compound & symmetry & case & theory & mean atomic volume [Å3/atom] & expt. \\
\hline
lithium cyanamide & I4/mmm, No. 139 & - & r2SCAN & 11.6 & volume = 11.78 Å³/atom (diffraction) \\
YIr3B4 & P63/m, No. 176 & - & r2SCAN & 11.3 & - \\
HfTi7N8 & Fm-3m, No. 225 & - & r2SCAN & 9.8 & - \\
MnTi(SO4)3 & R3c, No. 161 & - & r2SCAN+U & 13.8 & - \\
Ni10O9(OH)2 & P-3m1, No. 164 & - & r2SCAN+U+rVV10 & 8.7 & - \\
Pb4AsSbBr2 & P2/m, No. 10 & - & HSE06 & 32.5 & - \\
C6H4ClNO2 & P-1 & at 1.5 GPa & r2SCAN+D3(BJ)-ATM & 10.0 & C6H4ClNO2 (P-1) at ambient pressure: volume = 11.01 Å³/atom (90 K, diffraction) \\
AlC3N3Cl6 & P-1, No. 2 & - & r2SCAN+rVV10 & 20.0 & - \\
LaAu2Zn2 & I4/mmm, No. 139 & uniaxial strain ∥ [001]: +1.5% & WC & 20.5 & - \\
NbW & Cmmm, No. 65 & - & MS2 & 16.6 & - \\
Cd7BeS6Se2 & P3m1, No. 156 & (11-20) in-plane biaxial strain of +2% & r2SCAN & 25.3 & - \\
NaScSn2F8 & P-1 & - & r2SCAN+rVV10 & 16.0 & - \\
Li2Mn3SbO8 & P-1 & - & r2SCAN+U & 11.0 & - \\
Ta4Cr & R-3m, No. 166 & - & PBEsol & 16.4 & - \\
SrCaNI & P-3m1, No. 164 & (0001) in-plane biaxial strain of -0.5% & r2SCAN & 24.6 & - \\
Pb2AlNbO6 & Fm-3m, No. 225 & - & MS0 & 12.1 & - \\
HfNi6Ge6 & P6/mmm & -1.5% biaxial strain in the (0001) plane & GAM & 12.8 & - \\
AgCuO & P21/m & - & PBEsol & 14.7 & - \\
Ti3V2Hf3 & Immm & at 4 GPa & PET-OMAD-S (machine-learned potential) & 16.7 & - \\
MgHg4S4Se & R3m, No. 160 & - & PBEsol+D3(BJ) & 25.3 & - \\
Tl2BaO4 & I4/m, No. 87 & - & r2SCANh & 21.2 & - \\
Ni5GeTe2 & I4/mmm & - & r2SCAN+rVV10 & 15.9 & - \\
ThIr2CdBi2 & P-4m2, No. 115 & - & r2SCAN+rVV10 & 24.6 & - \\
CuGaSi2O6 & R3 & at 5 GPa & PET-OMat-S (machine-learned potential) & 9.0 & - \\